DFT results

formula  symmetry  method  volume [Å³ per atom]  observed
Nb3Ir  Pm-3n  CHGNet 0.3.0 (machine-learned potential)  17.4  volume 16.89 Å³/atom (diffraction)